Compound; Space group; Theory; Result; observed
tetragonal LaPd2Ge2; P4/nmm, no. 129; r2SCAN meta-GGA; "energy above the convex hull 0.0 meV atom⁻¹; cohesive energy per atom 4.86 eV per atom; Fermi-level density of states 0.54 per eV per atom; bare Sommerfeld coefficient 6.40 mJ/(mol K²); theoretical density 8.47 g/cm3"; LaPd2Ge2 (I4/mmm): Sommerfeld coefficient 8.25 mJ/(mol K²) (below 5 K, by relaxation calorimetry, on a polycrystal)
Mg16Al13; R3m; r2SCAN meta-GGA; "energy above the convex hull 12 meV atom⁻¹; cohesive energy per atom 2.56 eV per atom; Fermi-level density of states 0.33 per eV per atom; bare Sommerfeld coefficient 22.6 mJ/(mol K²); theoretical density 2.16 g/cm3"; -
orthorhombic Rh2GeBi; Pmc21, no. 26; r2SCAN meta-GGA; "energy above the convex hull 81 meV atom⁻¹; cohesive energy per atom 4.59 eV per atom; Fermi-level density of states 0.18 per eV per atom; bare Sommerfeld coefficient 1.68 mJ/(mol K²); theoretical density 11.14 g/cm3; ΔH_f (incl. SOC) -0.283 eV per atom"; -
trigonal Ba2IrIn6; P-3m1, no. 164; r2SCAN meta-GGA; "energy above the convex hull 89 meV atom⁻¹; cohesive energy per atom 3.30 eV per atom; Fermi-level density of states 0.50 per eV per atom; bare Sommerfeld coefficient 10.71 mJ/(mol K²); theoretical density 7.56 g/cm3; ΔH_f (incl. SOC) -0.454 eV per atom"; -
tetragonal Mg2PdCu; P4/mmm, no. 123; r2SCAN meta-GGA; "energy above the convex hull 36 meV atom⁻¹; cohesive energy per atom 3.24 eV per atom; Fermi-level density of states 0.34 per eV per atom; bare Sommerfeld coefficient 3.20 mJ/(mol K²); theoretical density 5.85 g/cm3"; -
B2 YIr; Pm-3m, no. 221; r2SCAN meta-GGA; "energy above the convex hull 0.0 meV atom⁻¹; cohesive energy per atom 6.48 eV per atom; Fermi-level density of states 0.25 per eV per atom; bare Sommerfeld coefficient 1.18 mJ/(mol K²); theoretical density 11.7 g/cm3; ΔH_f (incl. SOC) -0.837 eV per atom"; formation enthalpy -132 kJ/mol (powder, direct synthesis calorimetry at 1473 K)
orthorhombic MgZr2In5; Pbam, no. 55; r2SCAN meta-GGA; "energy above the convex hull 10 meV atom⁻¹; cohesive energy per atom 3.48 eV per atom; Fermi-level density of states 0.34 per eV per atom; bare Sommerfeld coefficient 6.40 mJ/(mol K²); theoretical density 7.42 g/cm3"; -
tetragonal ordered Sr0.5Ca2.5Mg2; P4/mmm, no. 123; r2SCAN meta-GGA; "energy above the convex hull 25 meV atom⁻¹; cohesive energy per atom 1.96 eV per atom; Fermi-level density of states 0.90 per eV per atom; bare Sommerfeld coefficient 10.55 mJ/(mol K²); theoretical density 1.83 g/cm3"; -
hexagonal BaNiAl9; P63/mmc, no. 194; r2SCAN meta-GGA; "energy above the convex hull 16 meV atom⁻¹; cohesive energy per atom 3.81 eV per atom; Fermi-level density of states 0.32 per eV per atom; bare Sommerfeld coefficient 8.2 mJ/(mol K²); theoretical density 3.59 g/cm3"; -
rhombohedral SrAu5; R32, no. 155; r2SCAN meta-GGA; "energy above the convex hull 175 meV atom⁻¹; cohesive energy per atom 3.46 eV per atom; Fermi-level density of states 0.26 per eV per atom; bare Sommerfeld coefficient 3.60 mJ/(mol K²); theoretical density 13.41 g/cm3; ΔH_f (incl. SOC) -0.293 eV per atom"; -
triclinic Cs2AgSe6; P-1, no. 2; r2SCAN+rVV10; "energy above the convex hull 41 meV atom⁻¹; cohesive energy per atom 2.89 eV per atom; Fermi-level density of states 0.21 per eV per atom; bare Sommerfeld coefficient 4.50 mJ/(mol K²); theoretical density 4.74 g/cm3"; -
tetragonal ordered Cu3Ge0.25Si0.75; P4/mmm, no. 123; r2SCAN meta-GGA; "energy above the convex hull 54 meV atom⁻¹; cohesive energy per atom 4.06 eV per atom; Fermi-level density of states 0.26 per eV per atom; bare Sommerfeld coefficient 2.48 mJ/(mol K²); theoretical density 8.07 g/cm3"; -
tetragonal Co4RuAl5; P4/mmm, no. 123; r2SCAN meta-GGA; "energy above the convex hull 14 meV atom⁻¹; cohesive energy per atom 4.88 eV per atom; Fermi-level density of states 0.24 per eV per atom; bare Sommerfeld coefficient 5.7 mJ/(mol K²); theoretical density 6.63 g/cm3"; -
trigonal Eu3O(OH)4; P-3m1, no. 164; r2SCAN+rVV10; "energy above the convex hull 78 meV atom⁻¹; cohesive energy per atom 4.67 eV per atom; Fermi-level density of states 0.20 per eV per atom; bare Sommerfeld coefficient 5.6 mJ/(mol K²); theoretical density 5.78 g/cm3"; -
Bi2MnPtO8; Cmmm; r2SCAN meta-GGA; "energy above the convex hull 176 meV atom⁻¹; cohesive energy per atom 4.11 eV per atom; Fermi-level density of states 0.22 per eV per atom; bare Sommerfeld coefficient 6.2 mJ/(mol K²); theoretical density 8.84 g/cm3; ΔH_f (incl. SOC) -1.016 eV per atom"; -
monoclinic ScCo3P2; C2/m, no. 12; r2SCAN meta-GGA; "energy above the convex hull 22 meV atom⁻¹; cohesive energy per atom 5.02 eV per atom; Fermi-level density of states 0.34 per eV per atom; bare Sommerfeld coefficient 4.80 mJ/(mol K²); theoretical density 6.52 g/cm3"; -
hexagonal Ti6PtAs2; P-62m, no. 189; r2SCAN meta-GGA; "energy above the convex hull 41 meV atom⁻¹; cohesive energy per atom 5.25 eV per atom; Fermi-level density of states 0.73 per eV per atom; bare Sommerfeld coefficient 15.48 mJ/(mol K²); theoretical density 7.16 g/cm3; ΔH_f (incl. SOC) -0.858 eV per atom"; -
orthorhombic Ce2Al3Ge4; Cmce, no. 64; r2SCAN meta-GGA; "energy above the convex hull 24 meV atom⁻¹; cohesive energy per atom 4.32 eV per atom; Fermi-level density of states 0.38 per eV per atom; bare Sommerfeld coefficient 8.10 mJ/(mol K²); theoretical density 5.95 g/cm3"; -
monoclinic CrTiSe4; P2/m, no. 10; r2SCAN+rVV10; "energy above the convex hull 25 meV atom⁻¹; cohesive energy per atom 4.22 eV per atom; Fermi-level density of states 0.37 per eV per atom; bare Sommerfeld coefficient 5.22 mJ/(mol K²); theoretical density 5.45 g/cm3"; -
rhombohedral PdTi4S8; R-3m, no. 166; r2SCAN meta-GGA; "energy above the convex hull 79 meV atom⁻¹; cohesive energy per atom 4.91 eV per atom; Fermi-level density of states 0.39 per eV per atom; bare Sommerfeld coefficient 12.0 mJ/(mol K²); theoretical density 3.67 g/cm3"; -
Ca3Ni3Zn; Cmcm; r2SCAN meta-GGA; "energy above the convex hull 5 meV atom⁻¹; cohesive energy per atom 3.27 eV per atom; Fermi-level density of states 0.51 per eV per atom; bare Sommerfeld coefficient 8.47 mJ/(mol K²); theoretical density 4.36 g/cm3"; -
Ba2PdGa3Sn4; P-4m2; r2SCAN meta-GGA; "energy above the convex hull 84 meV atom⁻¹; cohesive energy per atom 3.47 eV per atom; Fermi-level density of states 0.40 per eV per atom; bare Sommerfeld coefficient 9.4 mJ/(mol K²); theoretical density 6.70 g/cm3; ΔH_f (incl. SOC) -0.496 eV per atom"; -
monoclinic TaPd4Au3; C2/m, no. 12; r2SCAN meta-GGA; "energy above the convex hull 9 meV atom⁻¹; cohesive energy per atom 4.61 eV per atom; Fermi-level density of states 0.49 per eV per atom; bare Sommerfeld coefficient 9.28 mJ/(mol K²); theoretical density 15.55 g/cm3; ΔH_f (incl. SOC) -0.296 eV per atom"; -
cubic ScHfCu2; Fm-3m, no. 225; r2SCAN meta-GGA; "energy above the convex hull 61 meV atom⁻¹; cohesive energy per atom 4.71 eV per atom; Fermi-level density of states 0.81 per eV per atom; bare Sommerfeld coefficient 7.60 mJ/(mol K²); theoretical density 8.66 g/cm3; ΔH_f (incl. SOC) -0.163 eV per atom"; -